Computed values

PBEsol+DMFT predicts that HfCo<sub>4</sub>Pt [F-43m, cubic] has a Sommerfeld coefficient γ of 91.20 mJ/(mol K²).
PBEsol+DMFT gives ZrNiAs [Cmcm] a Sommerfeld coefficient γ of 6.150 mJ/(mol K²).
PBEsol+DMFT predicts that FeNi<sub>2</sub>Te<sub>4</sub> [C2/m, monoclinic] (-1% biaxial strain in the (100) plane) has a Sommerfeld coefficient γ of 17.941 mJ/(mol K²).
PBEsol+DMFT predicts that CoPdAs [P4/nmm, tetragonal] has a Sommerfeld coefficient γ of 1.596 mJ/(mol K²).
PBEsol+DMFT predicts that BaSrTaNbO<sub>6</sub> [F-43m, cubic] has a Sommerfeld coefficient γ of 8.57 mJ/(mol K²).
PBEsol+DMFT gives Ti<sub>4</sub>O<sub>5</sub> [I4/m, tetragonal] (+2% biaxial strain in the (100) plane) a Sommerfeld coefficient γ of 15.048 mJ/(mol K²).
PBEsol+DMFT gives C15b MgLaNi<sub>4</sub> a Sommerfeld coefficient γ of 18.690 mJ/(mol K²). As measured, it has a Sommerfeld coefficient of 19.02 mJ/(mol K²) (with a slight excess of Mg, by thermal relaxation calorimetry, on a single crystal).
PBEsol+DMFT predicts that ZrNbSn [I4/mmm] has a Sommerfeld coefficient γ of 4.398 mJ/(mol K²).
PBEsol+DMFT gives NbRhPtZn [F222, orthorhombic] a Sommerfeld coefficient γ of 4.884 mJ/(mol K²).
PBEsol+DMFT gives Heusler VRu<sub>2</sub>Si (at 10 GPa) (remark: not the ground state) a Sommerfeld coefficient γ of 13.600 mJ/(mol K²).
PBEsol+DMFT gives Ta<sub>3</sub>W<sub>2</sub>Mo [P3m1, trigonal] a Sommerfeld coefficient γ of 10.080 mJ/(mol K²).
PBEsol+DMFT gives K3MoSe4 [I-43m] a Sommerfeld coefficient γ of 25.056 mJ/(mol K²).
PBEsol+DMFT gives ScNb<sub>2</sub>Zn<sub>6</sub> [P6/mmm, hexagonal] a Sommerfeld coefficient γ of 17.118 mJ/(mol K²).
PBEsol+DMFT gives MoVS<sub>2</sub>Se<sub>2</sub> [P3m1, trigonal] (at 3 GPa) a Sommerfeld coefficient γ of 13.152 mJ/(mol K²).
PBEsol+DMFT gives TiPtAu<sub>2</sub> [Cmcm, orthorhombic] a Sommerfeld coefficient γ of 8.692 mJ/(mol K²).
PBEsol+DMFT gives Mn<sub>2</sub>Co<sub>5</sub> [C2/m, monoclinic] a Sommerfeld coefficient γ of 62.048 mJ/(mol K²).
PBEsol+DMFT predicts that Sc2WMo [P4mm] has a Sommerfeld coefficient γ of 6.408 mJ/(mol K²).
PBEsol+DMFT predicts that La<sub>3</sub>Pt<sub>2</sub>NiSn<sub>3</sub> [P-62m, hexagonal] has a Sommerfeld coefficient γ of 8.199 mJ/(mol K²).
PBEsol+DMFT predicts that ordered RhIn<sub>0.25</sub>Al<sub>0.75</sub> [P4/mmm, tetragonal] has a Sommerfeld coefficient γ of 2.052 mJ/(mol K²).
PBEsol+DMFT gives NiAgCu<sub>4</sub>(10-10) surface [P-3m1, trigonal] (4.5 Å film) a Sommerfeld coefficient γ of 11.994 mJ/(mol K²).
PBEsol+DMFT predicts that Hf<sub>2</sub>NbN [Cmmm, orthorhombic] has a Sommerfeld coefficient γ of 5.036 mJ/(mol K²).
PBEsol+DMFT gives body-centered cubic Mo (+0.8% biaxial strain in the (111) plane) a Sommerfeld coefficient γ of 1.551 mJ/(mol K²). In experiments on unstrained Mo (Im-3m), the Sommerfeld coefficient is 1.83 mJ/(mol K²) (natural isotopic composition).
PBEsol+DMFT gives Ti<sub>3</sub>Mg<sub>2</sub> [R-3m, rhombohedral] a Sommerfeld coefficient γ of 38.620 mJ/(mol K²).
PBEsol+DMFT predicts that MoP2 [Cmc21] (-1.5% uniaxial strain along [100]) has a Sommerfeld coefficient γ of 1.371 mJ/(mol K²).
PBEsol+DMFT gives VCrMnGe [F-43m, cubic] (-3.6% uniaxial strain along [110], other dimensions held) a Sommerfeld coefficient γ of 16.612 mJ/(mol K²).
PBEsol+DMFT predicts that NiPt3Cu12 [Im-3m] has a Sommerfeld coefficient γ of 21.14 mJ/(mol K²).
PBEsol+DMFT gives CoSn [C2/m, monoclinic] a Sommerfeld coefficient γ of 5.390 mJ/(mol K²).
PBEsol+DMFT predicts that Ti<sub>2</sub>Al<sub>2</sub>N [R-3m, rhombohedral] has a Sommerfeld coefficient γ of 6.985 mJ/(mol K²).
PBEsol+DMFT predicts that TiSb3P [Pm] (+2% uniaxial strain along [010]) has a Sommerfeld coefficient γ of 10.135 mJ/(mol K²).
PBEsol+DMFT gives ordered RhSn<sub>1.5</sub>Ge<sub>0.5</sub> [Fmm2, orthorhombic] a Sommerfeld coefficient γ of 3.024 mJ/(mol K²).
PBEsol+DMFT predicts that ordered Zr<sub>0.25</sub>Ti<sub>0.75</sub>Te<sub>2</sub> [R-3m, rhombohedral] (-0.5% uniaxial strain along [1-100]) has a Sommerfeld coefficient γ of 2.292 mJ/(mol K²).
PBEsol+DMFT predicts that α-Sr<sub>2</sub>CrO<sub>4</sub> [I4/mmm, tetragonal] has a Sommerfeld coefficient γ of 45.605 mJ/(mol K²).